First-principles data

formula & space group & system & method & result & experimental value \\
\hline
WS$_{2}$ grown at 950 °C (anion share 0.3) with Ta at a doping level of 10^20.4 cm⁻³ & - & - & r2SCAN & log₁₀ of the hole density in cm⁻³ 20.40; supersaturation (μ − μ$_{sat}$) -0.214 eV & - \\
sulvanite-type Cu3TaSe4 & P-43m & - & the Bethe-Salpeter equation (on r2SCAN's bands) & Bethe-Salpeter binding energy E$_{b}$ of the first singlet exciton 0.382 eV; exciton singlet–triplet splitting 164.8 meV & - \\
LiLaB2O5 & C2221 & - & PBEsol, fully quasi-harmonic & direction-averaged CLTE (PBEsol, full QHA, T = 300 K) 14.3 ppm/°C & - \\
SrCdP$_{2}$O$_{7}$ & P2$_{1}$/c, monoclinic & - & r2SCAN+U, scaled to measurement & Mn²⁺ emission energy (r2SCAN+U) 1.93 eV & - \\
lithium metaborate & Aem2, orthorhombic & - & DD-r2SCANH & computed energy gap 10.00 eV & LiBO2 (P21/c): optical gap = 7.56 eV (vacuum-UV transmission cutoff) \\
antimony sesquioxide & Iba2, orthorhombic & - & r2SCAN+rVV10 & ρ 5.94 g cm⁻³; decomposition energy (negative if stable) 22 meV/atom; cohesive energy E$_{c}$ 4.26 eV/atom & Sb2O3 (orthorhombic (valentinite), Pccn): density = 5.67 g/cm³ (298 K); Sb2O3 (phase not stated): cohesive energy = 4.14 eV per atom (heats of formation) \\
antifluorite dimagnesium stannide & Fm-3m, cubic & at 3 GPa & r2SCAN & softest optical mode frequency at q = 0 (negative if unstable) 214.1 cm-1 & - \\
CsNbTeO$_{6}$ & Ima2, orthorhombic & - & r2SCAN & atomic volume 15.4 A^3/atom & - \\